First-principles data

r2SCAN shifted to the HSE06 gap predicts that Ba2Mg3F10 (C2/m) has an onset of direct absorption at 1 per μm of 9.57 eV, a calculated onset above band gap of 0.09 eV, an onset of direct absorption at 10 per μm of 10.39 eV, a direct absorption at 589 nm of 0.00 per μm and an efficiency of an ideal solar cell 0.5 μm thick by direct absorption of 0.0 %.

WC gives Sn4CdSe2Te3 (R3m) (remark: doubtful: it includes the strain energy of another functional's geometry) a formation energy of -0.37 eV per atom.

r2SCAN+rVV10 gives Tl4Ce3InSe8 (R-3m) an electrons per atom (filled shells, Tl 6s) of 1.9, a band centre from the Fermi level (filled shells, Tl 6s) of -5.10 eV, an electrons per atom (filled shells, Tl 6p) of 0.9 and an electrons per atom (filled shells, Ce 5d) of 1.8.

r²SCAN predicts that La2Pd5Pt (Pbam) has a formation energy of -0.84 eV per atom.

r²SCAN predicts that Y2Zn12Al5 (R-3m) has an interband ε2 (0.5 eV) of 94, an interband ε2 (0.75 eV) of 71, an interband ε2 (1 eV) of 58, an interband ε2 (1.25 eV) of 52, an interband ε2 (1.5 eV) of 48 and an interband ε2 (2 eV) of 40.

HSE gives C10H10Cl2N2 (C2/c) a calculated band gap of 2.96 eV.

HSE06+SOC predicts that CB electrons in Ba3Te2O9 (P63/mmc) has a Seebeck coefficient at 300 K (doping 1e+18 per cm³) of -390 μV/K, a Seebeck coefficient at 300 K (doping 1e+19 per cm³) of -198 μV/K and a Seebeck coefficient at 300 K (doping 1e+20 per cm³) of -66 μV/K.

r2SCAN+rVV10 gives EuOBr (P4/nmm) a layer thickness between outermost nuclei of 5.67 Å, a layer strain when freed of -0.8 %, a layer spacing in the crystal of 8.07 Å and a shortest contact between layers of 3.73 Å.

r2SCAN, from the optical spectrum gives ZrNb3O8 (P-4m2) a plasma energy of the free electrons of 4.02 eV.

r²SCAN predicts that Y4Ge7 (C2221) has a mean Bader basin volume (Y) of 16.3 Å³ and a mean Bader basin volume (Ge) of 24.2 Å³.

r2SCAN+SOC predicts that CB electrons in In2AlAsSe3 (Cm) has a highest power factor over relaxation time (with a coefficient of at least 100 microvolt per K, 300 K) of 1.6 ×10¹⁰ W/(m K² s), a highest power factor over relaxation time (with a coefficient of at least 100 microvolt per K, 600 K) of 4.3 ×10¹⁰ W/(m K² s) and a highest power factor over relaxation time (with a coefficient of at least 100 microvolt per K, 900 K) of 11 ×10¹⁰ W/(m K² s).

HSE predicts that GeS (Cmcm) has a calculated band gap of 0.37 eV. Measurements on GeS (Pnma) find a band gap of 1.59 eV (single crystal, room-temperature absorption).